DFT results

1. ordered Cd0.5Zn0.5O, (11-20) slab, slab thickness of about 8 Å, indexed in the ordered cell, Cd atoms nearest the surface replaced with Sn: HSE06@PBE calculated band gap 2.18 eV
2. Ca7Fe2O9 [P-3m1]: r²SCAN+U maximum atomic magnetic moment μ_max 3.55 μB, Js 0.00 T
3. InNa3O8P2 [P2_1/c]: HSE06 calculated direct band gap 5.64 eV
4. BAlAsSb [P3m1]: PET-MAD-S 1.6 (machine-learned potential) bulk modulus K 78 GPa
5. spinel CoFe2O4 [Fd-3m], transition: Curie: r²SCAN+U fit to orders, Monte Carlo TC (energy-mapping method) 283 K; vs experiment: Curie temperature 793 K (spinel, approximate)
6. Br6CaGe2 [P-31m]: r²SCAN+rVV10 mean atomic volume 30.1 Å^3/atom
7. H2O [Cmc21]: the Bethe-Salpeter equation for an X-ray absorption spectrum (on r²SCAN's bands) BSE-calculated cross-section σ at the first peak of the oxygen K-edge NEXAFS spectrum 2.093 Mb
8. Zr3Pb [I4/mmm]: r2SCAN resistivity ρ at 300 K 58.4 μΩ cm
9. CsGeBr2Cl [Cmcm]: an independent-particle absorption spectrum (r²SCAN+rVV10, shifted to HSE06's gap) Δn at 589 nm 0.135, refractive index at 589 nm 2.23, calculated energy of the absorption threshold above the fundamental gap 0.19 eV
10. ordered Hf0.5Zr0.5Co2 [F-43m], compare: unasked: PBEsol GGA-PBEsol atomic volume 13.03 Å^3/atom, PBEsol formation energy -0.383 eV atom⁻¹, largest atomic magnetic moment calculated with the PBEsol functional 0.00 μB
11. Cs2TiCl6 [Fm-3m], +1.6% biaxial strain in the (001) plane: PBEsol strain energy Es 0.541 meV atom⁻¹, half-trace of the in-plane stress tensor (compression negative) 0.267 GPa
12. CsYO2 [P63/mmc]: r2SCAN calculated direct band gap 3.59 eV
13. InAl2AsSb2 [I-4m2]: PET-OMAD-S+D3(BJ) (machine-learned potential) (remark: without LO-TO splitting) highest optical phonon frequency at Γ 341 cm^-1
14. infinite-layer CuO2Sr [P4/mmm]: HSE06 maximum atomic magnetic moment μ_max 0.64 μB, Js 0.00 T
15. γ-CuBr [F-43m]: GFN1-xTB (tight binding) mean atomic volume 24.5 Å^3/atom; vs experiment: volume 23.03 Å³/atom (diffraction)
16. BiRbZn [P6_3/mmc]: r2SCAN density 5.50 g/cm^3, decomposition energy (negative if stable) -45 meV atom⁻¹
17. Bi2Ho2Ni [P-4m2]: r2SCAN formation energy from the elements -0.85 eV atom⁻¹
18. Ba2Mo3As3 [P-6m2]: PBEsol density 7.00 g/cm^3, density of states at the Fermi level 0.15 per eV per atom
19. anatase TiO2 [I41/amd]: PET-OMAD, quasi-harmonic to first order (on a structure that the potential relaxed and DFT didn't) orientationally averaged coefficient of linear thermal expansion α at 300 K from a machine-learned interatomic potential 8.1 10⁻⁶/K, average linear CTE (300–1000 K, MLIP) 9.7 10⁻⁶/K, lattice thermal expansion coefficient (1/a)(da/dT) at 300 K with an ML potential 6.3 10⁻⁶/K, MLIP-predicted axial thermal expansion coefficient αb at 300 K 6.3 10⁻⁶/K, linear thermal expansion coefficient αc at 300 K calculated with a machine learning interatomic potential 11.6 10⁻⁶/K; vs experiment: linear thermal expansion coefficient 10.2 10⁻⁶/K (anatase, polycrystal), linear thermal expansion coefficient 4.469 10⁻⁶/K (in the basal plane, 298.15 K, synchrotron powder X-ray diffraction), linear thermal expansion coefficient 8.19 10⁻⁶/K (anatase, along c, 313 K)
20. CdH6LuRu [F-43m]: anisotropic Eliashberg theory in PBEsol superconducting transition temperature from anisotropic Eliashberg theory 84.0 K
21. HfZr2CN2 [P3m1]: r2SCAN resistivity ρ at 300 K 15.9 μΩ cm
22. B2MgO4 [Pbcn]: HSE06 total magnetic moment per atom 0.00 μB/atom
23. CoScSi2 [P6_3/mmc]: r2SCAN elastic bulk modulus 144 GPa, elastic shear modulus 103 GPa, Young modulus 249 GPa
24. CdNaSi [P4/nmm]: PBEsol ρ × λ parallel to the c axis 42.68 10⁻¹⁶ Ω m²
25. zinc-blende AlAs (110) [F-43m], 12.2 Å thick: BLYP (remark: doubtful: it includes the strain energy of another functional's geometry) surface energy σ 0.60 J/m^2
26. AsGaPSc [R3m]: PBEsol (remark: doubtful) orientationally averaged electronic relative permittivity εr,∞ 11.54, orientationally averaged refractive index in the long-wavelength limit 3.397
27. B2 AuLi: vdW-DF-cx mean atomic volume 14.7 Å^3/atom
28. LiVO3 [R-3c]: r2SCAN total magnetic moment per atom 0.00 μB/atom
29. Y2Co3Ni [C2/c]: r2SCAN mean atomic volume 15.4 Å^3/atom
30. Au2Cl6Re [C2/m]: r²SCAN+rVV10 formation energy from the elements -0.59 eV atom⁻¹
31. Ga2Se6TlV [P1]: r2SCAN high-frequency dielectric constant ε∞ 9.08
32. K2O4S [P-3m1]: r²SCAN+rVV10 elastic shear modulus 17 GPa, Young modulus 44 GPa; vs experiment: K2O4S (Pnma): shear modulus 17.4 GPa, Young's modulus 44.1 GPa